Computed values

- zinc-blende ZnS (space group F-43m): r2SCAN+D3 longitudinal speed of sound 5.55 km/s, transverse speed of sound 2.92 km/s, Debye temperature 358 K; vs experiment: longitudinal speed of sound = 5.38 km/s (sphalerite), transverse speed of sound = 2.78 km/s (from the shear modulus and density), Debye temperature = 339 K (calorimetric, low-temperature heat capacity)
- triclinic Cr$_{2}$O$_{10}$Rb$_{2}$U (space group P$\bar{1}$, no. 2): r²SCAN energy above hull 0.0 meV/atom, cohesive energy 5.20 eV/atom, density 4.14 g/cm³, formation energy with spin-orbit coupling -2.385 eV/atom
- a-SiBaZrO$_{x}$ (Si:Ba:Zr = 58:26:16): r2SCAN+rVV10 (remark: a learned potential made the glass) harmonic heat capacity (500 K) 0.604 J/(g K), harmonic heat capacity (600 K) 0.635 J/(g K)
- Ti6PdAu (space group Pm-3): r²SCAN bulk modulus 142 GPa